Simulation summary

Mn2PtNi9 [P-3m1]; HSE12; calculated E_gap: 0.00 eV
Ca₂AuBi [P4/mmm]; r2SCAN+rVV10; electric field gradient Vzz at Ca: -0.47 ×10²¹ V/m²; calcium electric field gradient (EFG) asymmetry parameter: 0.00; size of the Ca NMR quadrupolar coupling CQ: 0.464 MHz; highest nuclear quadrupole resonance frequency of calcium: 0.099 MHz; electric field gradient Vzz at Bi: -34.3 ×10²¹ V/m²; bismuth electric field gradient (EFG) asymmetry parameter: 0.00
Ba3P3O10Cl [Pca21]; r2SCAN+rVV10; a: 14.157 Å; unit-cell parameter b: 5.565 Å; unit cell dimension c: 14.117 Å [observed: a = 14.277, b = 5.597, c = 14.159 Å (293 K, diffraction, on the paper's own axes)]
NiAu₅In₄ [C2/m]; r2SCAN meta-GGA; total DOS at the Fermi energy calculated with SOC: 0.37 per eV per atom
Ti₂WCu [P4/mmm]; r2SCAN meta-GGA; shear modulus: 54.9 GPa; Young modulus: 148 GPa; negative ratio of transverse to axial strain: 0.35; density: 9.39 g/cm^3; bulk modulus (K): 159 GPa; elastic anisotropy (universal index): 0.16
AgTaTeO₆ [P3̄1c], mobile holes (h⁺); r2SCAN + SOC (remark: The undoped crystal's own electrons and holes change the coefficient by 10 μV/K or more up to 10¹⁹ per cm³ at 900 K, and the second set's often at heavier doping and lower temperature too. Those values, of which some even have their sign reversed, hang on the gap, and on giving electrons and holes the same relaxation time. r2SCAN usually makes a gap too narrow. HSE06 gives these bands a gap of 2.26 eV); Seebeck coefficient (1e+18 cm⁻³ doping, 300 K): 692 uV/K; Seebeck coefficient (1e+19 cm⁻³ doping, 300 K): 494 uV/K; Seebeck coefficient (1e+20 cm⁻³ doping, 300 K): 300 uV/K; Seebeck coefficient (1e+21 cm⁻³ doping, 300 K): 132 uV/K
interface between AuCo and a-SiO₂; r2SCAN with HSE06 band edges (remark: a learned potential made the glass; doubtful); barrier height ΦBp: 4.432 eV
LaMn₂GeC [Cmcm]; r2SCAN meta-GGA; PDOS(EF) of lanthanum 5d orbitals per eV per atom of La: 0.18; PDOS(EF) of lanthanum 4f orbitals per eV per atom of La: 0.079; PDOS(EF) of manganese 3d orbitals per eV per atom of Mn: 0.64; PDOS(EF) of germanium 4s orbitals per eV per atom of Ge: 0.027; PDOS(EF) of germanium 4p orbitals per eV per atom of Ge: 0.38; PDOS(EF) of carbon 2p orbitals per eV per atom of C: 0.28
TiNbSi [P31m], W atom occupying a Ti lattice site, 1 out of 9; rev-vdW-DF2 (remark: doubtful: it includes the strain energy of another functional's geometry); substitution energy E_sub: 1.21 eV
BiSbTe4 [P3m1]; r2SCAN meta-GGA; E_f: -0.15 eV per atom
Eu2GeS4 [P21/m]; r2SCAN meta-GGA; Bader volume averaged over Eu sites: 20.4 Å3; Bader volume averaged over Ge sites: 12.1 Å3; Bader volume averaged over S sites: 29.4 Å3
La2WC3 [Cmce]; r2SCAN meta-GGA; avg. Bader charge (La): 1.74 e; avg. Bader charge (W): 1.63 e; avg. Bader charge (C): -1.70 e
CaSO₄ [Pmn2₁]; r2SCAN meta-GGA; average volume per atom: 12.8 A^3/atom [observed: CaSO4 (Cmcm): volume = 12.73 Å³/atom (diffraction)]
RhPt₄ [I4/m]; r2SCAN meta-GGA; magnetic moment: 0.48 Bohr magnetons per atom
BaGeO₃ [P2₁2₁2₁], small electron polaron; r2SCAN meta-GGA; trapping energy: 0.24 eV; energy level below the conduction band minimum: 2.56 eV; lattice distortion energy: 2.32 eV; activation energy for hopping: 0.24 eV
AlGa₃P₂Bi₂ [C2]; DFT (PBEsol); transverse acoustic velocity vT in polycrystalline form: 2.405 km/s; ΘD (elastic): 271.6 K